Computed values

AgCrF<sub>6</sub> in P-1 was studied in r2SCAN+U, where its gap slope with pressure equals -13.1 meV/GPa, its theoretical gap slope with log volume equals 0.38 eV, its theoretical least direct gap slope with log volume equals 0.19 eV, its log moment slope with log volume equals -0.10 and its hydrostatic bulk modulus equals 28.9 GPa.
AgNiGaF<sub>6</sub> in P-31c was studied in r2SCAN+U, where its gap slope with pressure equals -62.5 meV/GPa, its theoretical gap slope with log volume equals 3.24 eV, its theoretical least direct gap slope with log volume equals 3.24 eV, its log moment slope with log volume equals 0.00 and its hydrostatic bulk modulus equals 51.8 GPa.
YAlCO in P6<sub>3</sub>mc was studied in DFT (r2SCAN), where its gap slope with pressure equals 0.2 meV/GPa, its theoretical gap slope with log volume equals -0.04 eV, its theoretical least direct gap slope with log volume equals -0.32 eV and its hydrostatic bulk modulus equals 163 GPa.
Within DFT (r2SCAN), Rb<sub>2</sub>Li<sub>2</sub>GeO<sub>4</sub> in P-1 is found to have a gap slope with pressure of 99.8 meV/GPa, a theoretical gap slope with log volume of -4.69 eV, a theoretical least direct gap slope with log volume of -4.58 eV and a hydrostatic bulk modulus of 47.0 GPa.
SrLaCuS<sub>3</sub> in Pnma was studied in DFT (r2SCAN), where its gap slope with pressure equals -17.8 meV/GPa, its theoretical gap slope with log volume equals 1.21 eV, its theoretical least direct gap slope with log volume equals 1.21 eV and its hydrostatic bulk modulus equals 68.1 GPa.
BaZnCrF7 in P21/c was studied in r2SCAN+U, where its gap slope with pressure equals 9.5 meV/GPa, its theoretical gap slope with log volume equals -0.63 eV, its theoretical least direct gap slope with log volume equals -0.62 eV, its log moment slope with log volume equals 0.02 and its hydrostatic bulk modulus equals 66.2 GPa.
RuOF<sub>2</sub> in P2<sub>1</sub>/c was studied in DFT (r2SCAN), where its gap slope with pressure equals 9.9 meV/GPa, its theoretical gap slope with log volume equals -0.52 eV, its theoretical least direct gap slope with log volume equals -0.57 eV, its log moment slope with log volume equals 0.13 and its hydrostatic bulk modulus equals 52.7 GPa.
Within r2SCAN+U+rVV10, Rb<sub>4</sub>MnSbCl<sub>12</sub> in P4/mmm is found to have a gap slope with pressure of -92.0 meV/GPa, a theoretical gap slope with log volume of 1.47 eV, a log moment slope with log volume of 0.08 and a hydrostatic bulk modulus of 16.0 GPa.
Ba<sub>3</sub>CrO<sub>5</sub> in I4/mcm was studied in r2SCAN+U, where its gap slope with pressure equals -6.4 meV/GPa, its theoretical gap slope with log volume equals 0.50 eV, its theoretical least direct gap slope with log volume equals 0.45 eV, its log moment slope with log volume equals 0.07 and its hydrostatic bulk modulus equals 77.3 GPa.
Within DFT (r2SCAN), KNa<sub>2</sub>AuO<sub>2</sub> in Pnnm is found to have a gap slope with pressure of 97.0 meV/GPa, a theoretical gap slope with log volume of -3.41 eV, a theoretical least direct gap slope with log volume of -3.58 eV and a hydrostatic bulk modulus of 35.1 GPa.
Within DFT (r2SCAN), LiInS2 in Pna21 is found to have a gap slope with pressure of 54.8 meV/GPa, a theoretical gap slope with log volume of -2.18 eV, a theoretical least direct gap slope with log volume of -2.18 eV and a hydrostatic bulk modulus of 39.7 GPa.
InB<sub>3</sub>O<sub>6</sub> in C2 was studied in DFT (r2SCAN), where its gap slope with pressure equals 66.7 meV/GPa, its theoretical gap slope with log volume equals -5.12 eV, its theoretical least direct gap slope with log volume equals -6.43 eV and its hydrostatic bulk modulus equals 76.7 GPa.
In experiments on CePO4 (P21/c), the bulk modulus is 121 GPa (polycrystal). CePO<sub>4</sub> in P2<sub>1</sub>/c was studied in r2SCAN+U, where its gap slope with pressure equals -5.5 meV/GPa, its theoretical gap slope with log volume equals 0.64 eV, its theoretical least direct gap slope with log volume equals 0.66 eV, its log moment slope with log volume equals 0.05 and its hydrostatic bulk modulus equals 117 GPa.
Within DFT (r2SCAN), CaSiTeO<sub>6</sub> in P-31c is found to have a gap slope with pressure of 42.2 meV/GPa, a theoretical gap slope with log volume of -4.92 eV, a theoretical least direct gap slope with log volume of -5.19 eV and a hydrostatic bulk modulus of 117 GPa.
Ag2MnSnSe4 in Pmn21 was studied in r2SCAN+rVV10, where its gap slope with pressure equals 24.9 meV/GPa, its theoretical gap slope with log volume equals -1.23 eV, its theoretical least direct gap slope with log volume equals -1.23 eV, its log moment slope with log volume equals 0.09 and its hydrostatic bulk modulus equals 49.3 GPa.
Within DFT (r2SCAN), Li4Al3Si3O12Cl in P-43n is found to have a gap slope with pressure of 102 meV/GPa, a theoretical gap slope with log volume of -5.96 eV, a theoretical least direct gap slope with log volume of -5.96 eV and a hydrostatic bulk modulus of 58.7 GPa.